LaAuGaAl2 (Imm2); DFT-r2SCAN; resistivity times mean free path along worst axis 23.6 ×10⁻¹⁶ Ω m²
Y₃Ni₂Au (P4/mmm, No. 123); DFT-HSE06 (remark: without LO-TO splitting); top optical phonon 183 cm-1
Co₃Pt₅ (Pmm2, No. 25); DFT-HSE06 (remark: doubtful: the cell isn't fully relaxed); energy of formation -0.27 eV/atom
SrZnF₄ (I4₁/a, No. 88), Y-on-Sr substitution (Y(Sr)); r²SCAN with HSE06 band edges; emission width at 300 K (hole capture at charge 0) 0.93 eV
Ti3Ni2Au3 (P-62m); DFT-r2SCAN; plasma frequency 2.99 eV; rms Fermi velocity 2.78 ×10⁵ m/s; resistivity times mean free path 17.2 ×10⁻¹⁶ Ω m²; lowest plasma frequency 1.89 eV; highest plasma frequency 4.44 eV; resistivity times mean free path along best axis 8.77 ×10⁻¹⁶ Ω m²
LaMgFeSnO₆ (Pc, No. 7); r²SCAN+U; gap slope with pressure 5.5 meV/GPa; calculated gap slope with log volume -0.95 eV; calculated least direct gap slope with log volume -1.20 eV; log moment slope with log volume 0.02; hydrostatic bulk modulus 172 GPa
VCuSb (I4/mmm); r²SCAN with spin–orbit coupling; orbital moments (spins along c, V) -0.029 μB; orbital moments (spins along a, V) -0.017 μB
In₅Sn(101̄0) slab (R32, No. 155), 9.9 Å film; DFT-HSE06; calculated band gap 0.00 eV
Y2Pd4GaSn3 (P-4m2); DFT-r2SCAN; states at the Fermi level per eV per atom of its element (Y 4d) 0.77; states at the Fermi level per eV per atom of its element (Pd 4d) 0.25; states at the Fermi level per eV per atom of its element (Ga 4s) 0.035; states at the Fermi level per eV per atom of its element (Ga 4p) 0.34; states at the Fermi level per eV per atom of its element (Sn 5s) 0.028; states at the Fermi level per eV per atom of its element (Sn 5p) 0.43
YCrWO₆ (P3̄1c, No. 163); r²SCAN+U; field gradient Vzz (Y) -2.24 ×10²¹ V/m²; field gradient's asymmetry (Y) 0.00; field gradient Vzz (Cr) -0.144 ×10²¹ V/m²; field gradient's asymmetry (Cr) 0.00; quadrupole coupling size (Cr) 0.523 MHz; highest NQR line (Cr) 0.261 MHz
Ca₂Gd₄Al₇Si₃O₂₃N (C2, No. 5), site: Gd4; PBEsol ΔSCF, scaled to measurement; energy of Ce³⁺'s lowest 4f-5d absorption 2.60 eV; energy of Ce³⁺'s 5d-4f emission 2.31 eV
In (110)/hexagonal YSi₂ (101̄1) interface, lattice match 4; r²SCAN+rVV10; work of separation 1.07 J/m²; shortest distance across 2.71 Å; contact potential 0.00121 eV
bayerite Al(OH)3 (P21/c); DFT-HSE06; calculated band gap 7.59 eV
HgGaSe2 (I4/mcm), at 8 GPa; DFT-r2SCAN; density of states within about 0.2 eV of the Fermi level 0.387 states/eV per atom
SnSTe (P6̄m2, No. 187); rVV10 (remark: without LO-TO splitting); top optical phonon 209 cm-1
monoclinic yttrium sesquioxide (C2/m, No. 12), F-on-O substitution (F(O)), site 4i at 0.03 0 0.66; r²SCAN with HSE06 band edges; zero phonon line (hole capture at charge 0) 5.25 eV; relaxation energy (hole capture at charge 0) 0.86 eV; mean phonon energy (hole capture at charge 0) 58 meV; lower bound on the Huang Rhys factor (hole capture at charge 0) 14.8; classical barrier to nonradiative capture (hole capture at charge 0) 5.59 eV; emission peak if radiative (hole capture at charge 0) 4.39 eV
CdGaSbS (R3m, No. 160), mobile holes (h⁺); HSE06 with spin–orbit coupling; Seebeck coefficient at 300 K (doping 1e+18 per cm³) 333 μV/K; Seebeck coefficient at 300 K (doping 1e+19 per cm³) 157 μV/K; Seebeck coefficient at 300 K (doping 1e+20 per cm³) 56 μV/K
La₄CNF₂ (P2/m, No. 10); DFT-r2SCAN; colour CIELAB (L*) 56; colour CIELAB (a*) 12; colour CIELAB (b*) 13; colour CIELAB (C*) 18
V₃Cr₄Mn (P4/mmm, No. 123); DFT-r2SCAN; states at the Fermi level per eV per atom of its element (V 3d) 0.83; states at the Fermi level per eV per atom of its element (Cr 3d) 0.42; states at the Fermi level per eV per atom of its element (Mn 3d) 0.14
CaLaNi₄Ge₄ (P4/mmm, No. 123); DFT-r2SCAN; field gradient Vzz (Ca) -1.00 ×10²¹ V/m²; field gradient's asymmetry (Ca) 0.00; quadrupole coupling size (Ca) 0.989 MHz; highest NQR line (Ca) 0.212 MHz; field gradient Vzz (La) -0.75 ×10²¹ V/m²; field gradient's asymmetry (La) 0.00
ScSnNbO₆ (P4₂nm, No. 102); DFT-r2SCAN; refractive indices for light polarised (across c) 2.151; refractive indices for light polarised (along c) 2.280
RbAsCl₃F (P1, No. 1), -4.5% biaxial strain in the (001) plane; HSE06+BSE; binding energy of the lowest direct exciton 1.582 eV; energy of the lowest bright exciton 3.293 eV; refractive index at 589 nm with excitons 1.946
ZrAl₈C₇ (R3̄m, No. 166); DFT-r2SCAN; bulk over shear modulus 1.36; longitudinal sound speed 10.1 km/s; transverse sound speed 6.15 km/s; mean sound speed 6.79 km/s; Debye temperature 892 K; minimum lattice thermal conductivity 2.4 W/(m K)
FrCuVF6 (Imma); r²SCAN+U; electron mass (along a) 9.1 m_e; electron mass (along c) 22 m_e; electron mass (along b) 48 m_e